Cd2Hg2STe3 (P3m1); r²SCAN; volume 32.9 Å³ per atom
RbNa2Au3BiP (R3m); HSE06; volume 26.6 Å³ per atom
H3NiYb (Pm-3m, cubic); r²SCAN; volume 8.5 Å³ per atom
GaO3PSr3 (P6_3/mmc, hexagonal); PBEsol; volume 21.6 Å³ per atom
Fe4Pt (I4/m, tetragonal); r²SCAN; volume 12.6 Å³ per atom
F6Hg2Pb (Cmce, orthorhombic); r²SCAN; volume 15.3 Å³ per atom
Au7La3Si4 (C2/m, monoclinic); r²SCAN; volume 20.2 Å³ per atom
CaCuFTe (P4/nmm, tetragonal), -1.5% equibiaxial strain in (001); r2SCANh; volume 18.6 Å³ per atom
K2Li2CdF6 (C2/m); r²SCAN; volume 15.1 Å³ per atom
AsHf2Zn (P2_1/m, monoclinic); r²SCAN; volume 17.9 Å³ per atom
AsF3O4Sn3 (R3, rhombohedral); PBEsol; volume 17.8 Å³ per atom
Co2HfSi2 (I4/mmm, tetragonal); r2SCAN+SOC; volume 13.1 Å³ per atom
NbTaW10 (P-1, triclinic); HSE06; volume 16.1 Å³ per atom
HNb6Si4 (Pm, monoclinic); r²SCAN; volume 14.6 Å³ per atom
Ca2PbWO6 (C2/m); MACE-MPA-0 (machine-learned potential); volume 15.0 Å³ per atom
Ba3O9TaTi2 (P-3m1, trigonal); r2SCAN+U; volume 13.2 Å³ per atom
antiperovskite Ca3OSn (Pm-3m, cubic), -0.75% equibiaxial strain in (110); PBE0; volume 22.2 Å³ per atom; vs experimental value: unstrained Ca3OSn (Pm-3m): volume 22.59 Å³/atom (diffraction)
CsI6PuTl2 (P1, triclinic); r2SCAN+rVV10; volume 48.8 Å³ per atom
PdRuSi2 (Fm-3m, cubic); PBEsol; volume 13.1 Å³ per atom
AlNbPt2 (P4/mmm, tetragonal); SevenNet-0 (machine-learned potential); volume 15.7 Å³ per atom
ClSbSe (C2/m, monoclinic); rVV10; volume 28.0 Å³ per atom
zinc blende BP (F-43m, cubic), -3.6% equibiaxial strain in (111); PBEsol+D3(BJ); volume 10.6 Å³ per atom; vs experimental value: unstrained BP (F-43m): volume 11.77 Å³/atom (diffraction)
C8H10O3 (P-1); r2SCAN+rVV10; volume 8.6 Å³ per atom; vs experimental value: volume 9.62 Å³/atom (293 K, diffraction)
AuCa2Pt3 (R-3m, rhombohedral); r²SCAN; volume 19.2 Å³ per atom